CeIn₃ (Pm3̄m) by optB86b-vdW => unit cell dimension a 4.668 Å; vs lab value: a = 4.689 Å
antimony(V) oxide (Sb₂O₅) (C2/c) by SCAN => unit cell dimension a 12.697 Å, cell length b 4.805 Å, cell parameter along the c axis 5.451 Å, β 103.66 degrees; vs lab value: a = 12.65, b = 4.78, c = 5.42 Å (powder, X-ray diffraction, on the paper's own axes)
V4ZrS10 (P-3m1), -2% biaxial strain in the (0001) plane by r2SCAN+rVV10 => unit cell dimension a 3.291 Å, cell parameter along the c axis 28.89 Å, density 3.771 g/cm³, average distance from each atom to its closest neighbor 2.391 Å, shortest S–X distance (X in the first shell) 2.365 Å, largest S–ligand distance in the first coordination shell 2.495 Å
Ce₂FeGe₄ (Amm2) by PBEsol => unit cell dimension a 4.119 Å, cell length b 4.167 Å, cell parameter along the c axis 15.86 Å, density 7.644 g/cm³, average distance from each atom to its closest neighbor 2.564 Å, shortest Fe–X distance (X in the first shell) 2.301 Å
FeCo₅Al₄ (P4/mmm), at 5 GPa by PBEsol => unit cell dimension a 2.801 Å, cell parameter along the c axis 13.97 Å, density 6.945 g/cm³, average distance from each atom to its closest neighbor 2.416 Å
B2 RuGa (Pm-3m) by PBE+D3 => unit cell dimension a 2.998 Å; vs lab value: a = 3.01 Å (diffraction)
CdCl2-type nickel(II) chloride by HSE06 => unit cell dimension a 3.493 Å, cell parameter along the c axis 19.889 Å; vs lab value: a = 3.483, c = 17.4 Å (diffraction)
RuIn3 (P42/mnm) by rev-vdW-DF2 => unit cell dimension a 7.041 Å, cell parameter along the c axis 7.302 Å; vs lab value: a = 7.003, c = 7.247 Å (diffraction)